Task: estimate the r2SCAN result for ScMn6Sn6 in P6/mmm, no. 191 (remark: the magnetic order is undecided).
Answer: highest magnetic moment on any atom 3.57 μB, magnetisation μ0M 0.00 T, Fermi-level spin polarization magnitude 0.00 % and energy change from FM to the most stable non-FM ordering -3 meV per magnetic atom
When it is measured, the ordered moment is 2.15 μB (for Mn, roughly, at 2 K, by neutron diffraction).

Task: estimate the r2SCAN result for GdMgRuB6 in Pbam, no. 55 (remark: the magnetic order is undecided).
Answer: highest magnetic moment on any atom 6.95 μB, magnetisation μ0M 0.91 T and energy change from FM to the most stable non-FM ordering 0.0 meV per magnetic atom

Task: estimate the r2SCAN result for LaHfFe2 in P2/m, no. 10.
Answer: highest magnetic moment on any atom 2.59 μB, magnetisation μ0M 0.54 T, Fermi-level spin polarization magnitude 18 % and energy change from FM to the most stable non-FM ordering 16 meV per magnetic atom

Q: What does HSE06 give for CsCoFeO4 in Cm?
A: The highest magnetic moment on any atom is 3.59 μB and the magnetisation μ0M is 0.00 T.